Simulation summary

With strained cells' levels (r2SCAN, without spin-orbit coupling), we obtain for Ga2SbP [I-42d] an electron DP constant of 5.4 eV.

With r2SCAN + spin-orbit coupling, we obtain for negative charge carriers (e⁻) in AuSn2As3 [Cc, no. 9] (remark: The undoped crystal's own electrons and holes change the coefficient by 10 μV/K or more up to 10²⁰ per cm³ at 300 K, up to 10²⁰ at 600 K and up to 10²⁰ at 900 K, and the second set's often at heavier doping and lower temperature too. Those values hang on the overlap, and on giving electrons and holes the same relaxation time. r2SCAN can close a real gap. HSE06 gives these bands no gap) a Seebeck coefficient at 600 K and a carrier concentration of 1e+18 cm⁻³ of -24 μV K⁻¹, a Seebeck coefficient at 600 K and a carrier concentration of 1e+19 cm⁻³ of -25 μV K⁻¹, a Seebeck coefficient at 600 K and a carrier concentration of 1e+20 cm⁻³ of -37 μV K⁻¹ and a Seebeck coefficient at 600 K and a carrier concentration of 1e+21 cm⁻³ of -52 μV K⁻¹.

With DFT (r2SCAN), we obtain for Ba4AgGe3 [Pmm2, no. 25] a magnetic moment of 0.1 Bohr magnetons per atom.

With DFT (r2SCAN), we obtain for Ti2Co [Fd-3m, no. 227] a calculated bandgap of 0.0 eV. Experiment gives Ti2Co (Fd-3m) a band gap of 0 eV (a metal, no gap).